Calculations on orthorhombic dipotassium trisulfide in Cmc2_1, No. 36 with r²SCAN yield a V/N of 27.3 Å^3/atom. Experimentally, it has a volume of 27.08 Å³/atom (diffraction).
Calculations on cubic Ag4 Cd1 Mg3 in Im-3m, No. 229 with PBE yield an electronic density of states near the Fermi level (within about 0.4 eV) of 0.278 states/eV per atom and an excess enthalpy over a mechanical mixture of Pm-3m MgAg and Pm-3m CdAg of -3.713 meV/atom.